DFT results

- B2 ScRh: DFT (r2SCAN) phonon-limited resistivity at 300 K along the most conductive direction (r2SCAN) 3.64 μΩ cm, maximum-to-minimum directional resistivity ratio from the r²SCAN functional 1, Ziman resistivity ρ<sub>e</sub>-ph at T = 77 K 0.52 μΩ cm, temperature coefficient of resistivity (TCR) due to electron-phonon scattering at 300 K, calculated with r2SCAN 0.37 % per K, Drude momentum relaxation time at T = 300 K calculated with r²SCAN 65.6 fs, r2SCAN plasma frequency 4.53 eV
- MgAgGe (space group P4/nmm): DFT (r2SCAN) phonon-limited resistivity at 300 K along the most conductive direction (r2SCAN) 11.94 μΩ cm, maximum-to-minimum directional resistivity ratio from the r²SCAN functional 1.49, Ziman resistivity ρ<sub>e</sub>-ph at T = 77 K (r²SCAN) 2.35 μΩ cm, temperature coefficient of resistivity (TCR) due to electron-phonon scattering at 300 K, calculated with r2SCAN 0.355 % per K, Drude momentum relaxation time at T = 300 K calculated with r²SCAN 12.2 fs, r2SCAN plasma frequency 5.46 eV
- Lu<sub>2</sub>PS (space group I4<sub>1</sub>/amd): DFT (r2SCAN) phonon-limited resistivity at 300 K along the most conductive direction (r2SCAN) 13.41 μΩ cm, maximum-to-minimum directional resistivity ratio from the r²SCAN functional 1.33, Ziman resistivity ρ<sub>e</sub>-ph at T = 77 K (r²SCAN) 2.31 μΩ cm, temperature coefficient of resistivity (TCR) due to electron-phonon scattering at 300 K, calculated with r2SCAN 0.369 % per K, Drude momentum relaxation time at T = 300 K calculated with r²SCAN 12.1 fs, r2SCAN plasma frequency 5.25 eV
- SrMg<sub>2</sub>Ag<sub>2</sub> (space group I4/mmm): DFT (r2SCAN) phonon-limited resistivity at 300 K along the most conductive direction (r2SCAN) 9.24 μΩ cm, maximum-to-minimum directional resistivity ratio from the r²SCAN functional 1.28, Ziman resistivity ρ<sub>e</sub>-ph at T = 77 K (r²SCAN) 1.85 μΩ cm, temperature coefficient of resistivity (TCR) due to electron-phonon scattering at 300 K, calculated with r2SCAN 0.353 % per K, Drude momentum relaxation time at T = 300 K calculated with r²SCAN 14.7 fs, r2SCAN plasma frequency 5.79 eV
- Heusler Cu2TiIn (space group Fm-3m): DFT (r2SCAN) phonon-limited resistivity at 300 K along the most conductive direction (r2SCAN) 18.42 μΩ cm, maximum-to-minimum directional resistivity ratio from the r²SCAN functional 1, Ziman resistivity ρ<sub>e</sub>-ph at T = 77 K 3.15 μΩ cm, temperature coefficient of resistivity (TCR) due to electron-phonon scattering at 300 K, calculated with r2SCAN 0.36 % per K, Drude momentum relaxation time at T = 300 K calculated with r²SCAN 13.3 fs, r2SCAN plasma frequency 4.48 eV
- Pd<sub>5</sub>InGe (space group P4/mmm): DFT (r2SCAN) phonon-limited resistivity at 300 K along the most conductive direction (r2SCAN) 6.81 μΩ cm, maximum-to-minimum directional resistivity ratio from the r²SCAN functional 1.12, Ziman resistivity ρ<sub>e</sub>-ph at T = 77 K (r²SCAN) 1.37 μΩ cm, temperature coefficient of resistivity (TCR) due to electron-phonon scattering at 300 K, calculated with r2SCAN 0.35 % per K, Drude scattering time τ at 300 K 23.7 fs, r2SCAN plasma frequency 5.30 eV
- δ-YH2 (space group Fm-3m): DFT (r2SCAN) phonon-limited resistivity at 300 K along the most conductive direction (r2SCAN) 15.97 μΩ cm, maximum-to-minimum directional resistivity ratio from the r²SCAN functional 1, Ziman resistivity ρ<sub>e</sub>-ph at T = 77 K (r²SCAN) 2.08 μΩ cm, temperature coefficient of resistivity (TCR) due to electron-phonon scattering at 300 K, calculated with r2SCAN 0.415 % per K, Drude scattering time τ at 300 K 13.6 fs, r2SCAN plasma frequency 4.75 eV; vs measured: YH2 (Fm-3m): plasma energy = 4.45 eV (film, ellipsometry)
- Zr<sub>2</sub>TcOs (space group Fm-3m): DFT (r2SCAN) phonon-limited resistivity at 300 K along the most conductive direction (r2SCAN) 4.93 μΩ cm
- AcPd<sub>3</sub> (space group Pm-3m): DFT (r2SCAN) phonon-limited resistivity at 300 K along the most conductive direction (r2SCAN) 6.92 μΩ cm, maximum-to-minimum directional resistivity ratio from the r²SCAN functional 1, Ziman resistivity ρ<sub>e</sub>-ph at T = 77 K (r²SCAN) 1.45 μΩ cm, temperature coefficient of resistivity (TCR) due to electron-phonon scattering at 300 K, calculated with r2SCAN 0.343 % per K, Drude scattering time τ at 300 K 31.6 fs, r2SCAN plasma frequency 4.73 eV
- MoGeSi (space group I4mm): DFT (r2SCAN) phonon-limited resistivity at 300 K along the most conductive direction (r2SCAN) 14.67 μΩ cm, maximum-to-minimum directional resistivity ratio from the r²SCAN functional 1.45, Ziman resistivity ρ<sub>e</sub>-ph at T = 77 K (r²SCAN) 1.57 μΩ cm, temperature coefficient of resistivity (TCR) due to electron-phonon scattering at 300 K, calculated with r2SCAN 0.411 % per K, Drude momentum relaxation time at T = 300 K calculated with r²SCAN 56.2 fs, r2SCAN plasma frequency 2.17 eV
- Ca<sub>4</sub>Rh<sub>3</sub>H<sub>12</sub> (space group Im-3m): DFT (r2SCAN) phonon-limited resistivity at 300 K along the most conductive direction (r2SCAN) 3.76 μΩ cm, maximum-to-minimum directional resistivity ratio from the r²SCAN functional 1, Ziman resistivity ρ<sub>e</sub>-ph at T = 77 K (r²SCAN) 0.28 μΩ cm, temperature coefficient of resistivity (TCR) due to electron-phonon scattering at 300 K 0.676 % per K, Drude momentum relaxation time at T = 300 K calculated with r²SCAN 57.2 fs, r2SCAN plasma frequency 4.77 eV
- ThNi2Si2 (space group I4/mmm): DFT (r2SCAN) phonon-limited resistivity at 300 K along the most conductive direction (r2SCAN) 11.81 μΩ cm, maximum-to-minimum directional resistivity ratio from the r²SCAN functional 2.02, Ziman resistivity ρ<sub>e</sub>-ph at T = 77 K (r²SCAN) 2.79 μΩ cm, temperature coefficient of resistivity (TCR) due to electron-phonon scattering at 300 K, calculated with r2SCAN 0.369 % per K, Drude momentum relaxation time at T = 300 K calculated with r²SCAN 12.1 fs, r2SCAN plasma frequency 4.76 eV
- ThPo (space group Pm-3m): DFT (r2SCAN) phonon-limited resistivity at 300 K along the most conductive direction (r2SCAN) 9.97 μΩ cm, maximum-to-minimum directional resistivity ratio from the r²SCAN functional 1, Ziman resistivity ρ<sub>e</sub>-ph at T = 77 K (r²SCAN) 2.09 μΩ cm, temperature coefficient of resistivity (TCR) due to electron-phonon scattering at 300 K, calculated with r2SCAN 0.34 % per K, Drude scattering time τ at 300 K 29.9 fs, r2SCAN plasma frequency 4.06 eV
- Nb<sub>4</sub>AlGeC<sub>2</sub> (space group P-6m2): DFT (r2SCAN) phonon-limited resistivity at 300 K along the most conductive direction (r2SCAN) 14.58 μΩ cm, maximum-to-minimum directional resistivity ratio from the r²SCAN functional 6.78, Ziman resistivity ρ<sub>e</sub>-ph at T = 77 K (r²SCAN) 2.31 μΩ cm, temperature coefficient of resistivity (TCR) due to electron-phonon scattering at 300 K 0.41 % per K, Drude momentum relaxation time at T = 300 K calculated with r²SCAN 13.8 fs, r2SCAN plasma frequency 4.17 eV
- ThIrC (space group P4<sub>2</sub>/mmc): DFT (r2SCAN) phonon-limited resistivity at 300 K along the most conductive direction (r2SCAN) 14.43 μΩ cm, maximum-to-minimum directional resistivity ratio from the r²SCAN functional 5.68, Ziman resistivity ρ<sub>e</sub>-ph at T = 77 K (r²SCAN) 3.53 μΩ cm, temperature coefficient of resistivity (TCR) due to electron-phonon scattering at 300 K, calculated with r2SCAN 0.38 % per K, Drude momentum relaxation time at T = 300 K calculated with r²SCAN 13.3 fs, r2SCAN plasma frequency 4.29 eV
- ThSi (space group Fm-3m): DFT (r2SCAN) phonon-limited resistivity at 300 K along the most conductive direction (r2SCAN) 31.18 μΩ cm, maximum-to-minimum directional resistivity ratio from the r²SCAN functional 1, Ziman resistivity ρ<sub>e</sub>-ph at T = 77 K (r²SCAN) 3.86 μΩ cm, temperature coefficient of resistivity (TCR) due to electron-phonon scattering at 300 K, calculated with r2SCAN 0.382 % per K, Drude momentum relaxation time at T = 300 K calculated with r²SCAN 53.8 fs, r2SCAN plasma frequency 1.71 eV